First-principles data

rhombohedral InAlO₃ in No. 160 / DFT (LDA) / electron effective mass 0.27 electron masses
orthorhombic NaBOB in No. 63 / DFT (r2SCAN) / hole mass (along c) 6.7 m_e / hole mass (along a) 16 m_e / hole mass (along b) 18 m_e
Si7C in Amm2, -2% biaxial strain in the (010) plane / GFN1-xTB (tight binding) / density of states within about 0.2 eV of the Fermi level 0.168 states/eV per atom / energy relative to the unstrained cell 7.888 meV/atom / mean in-plane stress, positive in tension -3.200 GPa
orthorhombic Sc₂TiO₅ in No. 36 / HSE06, on the structure from r²SCAN, of the electrons alone, at long wavelengths / birefringence in HSE06 0.035 / refractive index in HSE06 2.007
monoclinic KSb₂ in No. 12 / HSE06 with spin–orbit coupling / undoped Seebeck coefficient (600 K) -272 μV/K / undoped Seebeck coefficient (900 K) -194 μV/K
tetragonal RuPt₁₄Pd in No. 123, neutral ruthenium-on-platinum antisite (site 1 of 5), relative to the pure elements, supercell of 32 atoms / hybrid DFT (HSE06) (remark: doubtful: it includes the strain energy of another functional's geometry) / formation energy 0.12 eV
orthorhombic Cu₃PTe₄ in No. 31 / r²SCAN+rVV10 / resistivity times mean free path along worst axis 218 ×10⁻¹⁶ Ω m²
cubic Na₂MoO₃(SeO₃) in No. 198 / DFT (r2SCAN) / elastic constant (C11) 70.9 GPa / elastic constant (C12) 35.0 GPa / elastic constant (C44) 30.8 GPa
tetragonal FrReF₈ in No. 129 / DFT (r2SCAN) / electron mass (along c) 5.4 m_e
Sr3AsCl3 in Pm-3m / PET-OMAD-S (machine-learned potential) (remark: without LO-TO splitting) / highest zone-center phonon 177 cm⁻¹
hexagonal Hf₆NiSn₂ in No. 189 / DFT (r2SCAN) / permittivity at 633 nm (ε1) 0.27 / permittivity at 633 nm (ε2) 20
orthorhombic SnGe₂ in No. 36 / DFT (r2SCAN) / magnetic moment 0.00 μB per atom
tetragonal BaMg₄Si₃ in No. 123 / DFT (r2SCAN) / formation energy -0.34 eV per atom
trigonal Pt₂AuAg₃ in No. 164, (0001)-oriented surface, 21.2 Å thick film / vdW-DF-cx (remark: doubtful: it includes the strain energy of another functional's geometry) / surface energy 1.47 J/m²
CsYCdSe3 in Cmcm, at 300 K / r²SCAN+rVV10 / median speed (heat carriers along the worst direction) 0.83 km/s / median lifetime (heat carriers along the worst direction) 11 ps
cubic stannic oxide in No. 227, -3.6% uniaxial deformation along [110] / DFT (r2SCAN) / volume 14.6 Å³ per atom; vs expt.: unstrained SnO2 (P42/mnm): volume 11.92 Å³/atom (diffraction)
orthorhombic CaFeOSe in No. 36 / DFT (r2SCAN) / electron mass (along c) 2.0 m_e / electron mass (along a) 2.1 m_e / electron mass (along b) 4.8 m_e
Sc3AsSe2 in C2/m / DFT (r2SCAN) / wavelength (dip in reflectance) 650 nm / reflectance (dip in reflectance) 14 %
triclinic C₁₈H₁₆MnN₅O₄ in No. 2 / r²SCAN+rVV10 / hole mass (along [1−10]) 0.88 m_e
hexagonal Y₅AgSn₃ in No. 193 / DFT (r2SCAN) / formation energy -0.77 eV per atom
rhombohedral NaRuF₆ in No. 148, +0.5% isotropic strain within the (0001) plane / r²SCANh / magnetic moment 0.38 μB per atom
α-bismuth tantalate, missing oxygen atom, Wyckoff position 8e at (0.14, 0.7, 0.01) / hybrid DFT (HSE06) (remark: further charges may be stable) / transition level above valence band (+2/-2) 3.51 eV / transition level below conduction band (+2/-2) 0.94 eV
orthorhombic HfSnS₃ in No. 62, missing tin atom, growth conditions most conducive to defect formation / r²SCAN+rVV10 with HSE06 band edges (remark: further charges may be stable) / formation energy with Fermi level at valence band top (charge +2) 1.70 eV / formation energy with Fermi level at valence band top (charge 0) 1.87 eV / formation energy with Fermi level at valence band top (charge -2) 2.74 eV
La2RhIr in Amm2 / DFT (r2SCAN) / permittivity at 633 nm (ε1) 2.2 / permittivity at 633 nm (ε2) 29
trigonal CaNi₂As₂ in No. 164 / DFT (r2SCAN) / states at the Fermi level per eV per atom of its element (Ca 3d) 0.29 / states at the Fermi level per eV per atom of its element (Ni 3d) 0.71 / states at the Fermi level per eV per atom of its element (As 4s) 0.026 / states at the Fermi level per eV per atom of its element (As 4p) 0.49
tetragonal MgIr₂Sn in No. 123 / DFT (r2SCAN) / mean interband ε2 from 800 to 2500 nm 28
Nb4P2S21 in C2 / r²SCAN+rVV10 shifted to the HSE06 gap / refractive index at 589 nm (perpendicular to the bc plane) 2.58 / refractive index at 589 nm (along b) 2.61 / refractive index at 589 nm (along c) 2.86
KAlH2 in Cmcm / r²SCAN shifted to the HSE06 gap / refractive index at 589 nm (along a) 2.01 / refractive index at 589 nm (along b) 2.07 / refractive index at 589 nm (along c) 4.14
monoclinic FrAsCl₆ in No. 15 / r²SCAN+rVV10 / field gradient Vzz (Fr) -5.21 ×10²¹ V/m² / field gradient's asymmetry (Fr) 0.57 / field gradient Vzz (As) -1.08 ×10²¹ V/m² / field gradient's asymmetry (As) 0.05 / quadrupole coupling size (As) 8.10 MHz / highest NQR line (As) 4.05 MHz
orthorhombic LuNbO₃ in No. 62 / DFT (r2SCAN) / volume 12.3 Å³ per atom
trigonal FeAlTiTe₄ in No. 156 / DFT (r2SCAN) / volume 30.0 Å³ per atom
orthorhombic TiNbSb in No. 62 / DFT (r2SCAN) / permittivity at 633 nm (ε1) 0.63 / permittivity at 633 nm (ε2) 23